First-principles data

BaB2SnO6 (R-3, rhombohedral) | PBEsol | mean atomic volume: 13 Å3/atom
Ta2V3Ga (R-3m, rhombohedral) | r²SCAN | mean atomic volume: 15 Å3/atom
MgTiRhAl (F-43m) | LDA | mean atomic volume: 15 Å3/atom
Cu2HgO3 (R-3m, rhombohedral) | SevenNet-0 (machine-learned potential) | mean atomic volume: 12 Å3/atom
Sc4Sb3Se (Pmm2, orthorhombic) | r²SCAN | mean atomic volume: 25 Å3/atom
MgCd3Te4 (I-42m, tetragonal) | r²SCAN | mean atomic volume: 35 Å3/atom
Sc3As2S (P-3m1, trigonal) | mBEEF | mean atomic volume: 20 Å3/atom
MnFePt2 (Cmmm, orthorhombic) | r²SCAN | mean atomic volume: 14 Å3/atom
TlMoO2F3 (Imma, orthorhombic) | r2SCAN+rVV10 | mean atomic volume: 16 Å3/atom
Cu3MnS4 (P-43m, cubic) | r²SCAN | mean atomic volume: 20 Å3/atom
ScZr2Au3Al3 (Amm2, orthorhombic), ε_biax = +1% in the (001) plane | PBEsol | mean atomic volume: 18 Å3/atom
Fr2LiPuBr6 (Fm-3m) | r2SCAN+U | mean atomic volume: 36 Å3/atom
SrLi2SiTe4 (I-42m, tetragonal) | PET-OMAD-S (machine-learned potential) | mean atomic volume: 29 Å3/atom
barium metatantalate (BaTa2O6) (Pbam, orthorhombic) | PBEsol | mean atomic volume: 14 Å3/atom
CoPt2Al2 (Imm2, orthorhombic) | PET-OMat-S (machine-learned potential) | mean atomic volume: 14 Å3/atom
ScNi2Sb2 (P4/nmm, tetragonal) | r²SCAN | mean atomic volume: 19 Å3/atom
LuTi2Ir2 (I4/mmm) | PBEsol | mean atomic volume: 18 Å3/atom
disilver trioxide (Ag2O3) (Fdd2, orthorhombic) | r²SCAN | mean atomic volume: 13 Å3/atom [experimental value: volume 12.36 Å³/atom (diffraction)]
Nb2S5 (Pmma) | r2SCAN+rVV10 | mean atomic volume: 20 Å3/atom
CaLaNi4As4 (P4/mmm) | HSE06 | mean atomic volume: 17 Å3/atom
nickel diselenite (NiSe2O5) (C2/c, monoclinic) | r2SCAN+U | mean atomic volume: 13 Å3/atom
Ag23Hg(CO4)(AsO4)7 (P1, triclinic) | r²SCAN | mean atomic volume: 14 Å3/atom
LaAg5 (F-43m, cubic) | r²SCAN | mean atomic volume: 20 Å3/atom
Mg3Sb2 (C2/m) | r2SCAN+rVV10 | mean atomic volume: 27 Å3/atom [experimental value: Mg3Sb2 (P-3m1): volume 26.18 Å³/atom (diffraction)]